DFT results

Calculations on orthorhombic Ca₂SiO₄ in No. 57 with DFT-r2SCAN yield a bulk modulus B_0 of 109 GPa. Measurements on Ca2SiO4 (P21/c) find a bulk modulus of 103 GPa (powder).
Calculations on cubic LiYPtSn in No. 216 with DFT-r2SCAN yield a bulk modulus B_0 of 102 GPa.
Calculations on orthorhombic Ca₃Be₂Si₃ in No. 63 with DFT-PBEsol yield a bulk modulus B_0 of 61 GPa.
Calculations on tetragonal CdCoS₂ in No. 115 with rVV10 (remark: not the ground state) yield a bulk modulus B_0 of 31 GPa.